orthorhombic Cs1 F6 Fe1 Ni1 [Imma, #74] by DFT-HSE06 (remark: without scattering by spins) -> lattice thermal conductivity along a at 300 K by the Boltzmann equation in HSE06 1.32 W/(m K), lattice thermal conductivity along b at 300 K by the Boltzmann equation in HSE06 1.54 W/(m K), lattice thermal conductivity along c at 300 K by the Boltzmann equation in HSE06 1.35 W/(m K), mean lattice thermal conductivity with one isotope of each element at 300 K by the Boltzmann equation in HSE06 1.40 W/(m K), lattice thermal conductivity in its best direction at 300 K by the Boltzmann equation in HSE06 1.54 W/(m K)
chalcopyrite ZnGeP2 by DFT-HSE06 -> lattice thermal conductivity along a at 300 K by the Boltzmann equation in HSE06 40.09 W/(m K), lattice thermal conductivity along b at 300 K by the Boltzmann equation in HSE06 40.09 W/(m K), lattice thermal conductivity along c at 300 K by the Boltzmann equation in HSE06 41.92 W/(m K), free path beyond which half of the heat is carried at 300 K by the Boltzmann equation in HSE06 516.2 nm, mean lattice thermal conductivity with one isotope of each element at 300 K by the Boltzmann equation in HSE06 43.76 W/(m K), share of the heat-carrying phonons' scattering that is by four-phonon collisions at 300 K by the Boltzmann equation in HSE06 8.5 % [experimental value: thermal conductivity = 35 W/(m K) (in the basal plane, 300 K), thermal conductivity = 36 W/(m K) (chalcopyrite, single crystal, along c)]